Computed values

| Compound | Space group | Functional | Remark | Result | experiment |
|---|---|---|---|---|---|
| Fe2SiO4 | Pnma | r2SCAN+U | - | net magnetization 0.00 T; energy gain of the FM state over the most stable alternative spin configuration -14.5 meV per magnetic atom | - |
| FeNiF6 | P4/m, tetragonal | r2SCAN+U | - | net magnetization 0.67 T; magnitude of the spin polarization at the Fermi level 100 % | - |
| V3Fe2CoO8 | R-3m, rhombohedral | r²SCAN | - | net magnetization 0.00 T; magnitude of the spin polarization at the Fermi level 100 %; energy gain of the FM state over the most stable alternative spin configuration -192 meV per magnetic atom | - |
| rock-salt cobalt monoxide | Fm-3m, cubic | r2SCAN+U+rVV10 | - | net magnetization 0.00 T; energy gain of the FM state over the most stable alternative spin configuration -71 meV per magnetic atom | - |
| MnLaSrO4 | I4mm, tetragonal | r2SCAN+U | the magnetic order is undecided | net magnetization 0.49 T; magnitude of the spin polarization at the Fermi level 100 %; energy gain of the FM state over the most stable alternative spin configuration 2 meV per magnetic atom | - |
| Ca3Co2O6 | C2/c | r2SCAN+U | the magnetic order is undecided | net magnetization 0.38 T | Ca3Co2O6 (Ca3Co2O6-type chain structure, R-3c): saturation moment per atom = 0.4364 μB (magnetization) |
| Rb3CoF6 | C2/m | r2SCAN+U | the magnetic order is undecided | net magnetization 0.26 T; energy gain of the FM state over the most stable alternative spin configuration 0.0 meV per magnetic atom | - |
| NpMnF6 | Fm-3m, cubic | r2SCAN+U | - | net magnetization 0.00 T | - |
| Co9P | C2/m, monoclinic | r²SCAN | - | net magnetization 1.60 T; energy gain of the FM state over the most stable alternative spin configuration 16.9 meV per magnetic atom | - |
| Ta2Hf3Mn2O13 | C2/m, monoclinic | PBE | - | net magnetization 0.00 T | - |
| Co3Ba3O8 | P-3m1, trigonal | r2SCAN+U | - | net magnetization 0.39 T; energy gain of the FM state over the most stable alternative spin configuration -182.1 meV per magnetic atom | - |
| ReVBr6 | R3, rhombohedral | r2SCAN+U+rVV10 | - | net magnetization 0.00 T; energy gain of the FM state over the most stable alternative spin configuration -34 meV per magnetic atom | - |
| Co5Pt13Sn2 | P4/mmm | PBE | - | net magnetization 0.22 T; magnitude of the spin polarization at the Fermi level 14 %; energy gain of the FM state over the most stable alternative spin configuration 0.0 meV per magnetic atom | - |
| Fe2O3 | P63/mmc | r2SCAN+U | - | net magnetization 0.00 T; energy gain of the FM state over the most stable alternative spin configuration -203 meV per magnetic atom | Fe2O3 (γ): saturation magnetisation = 0.524 T (298 K) |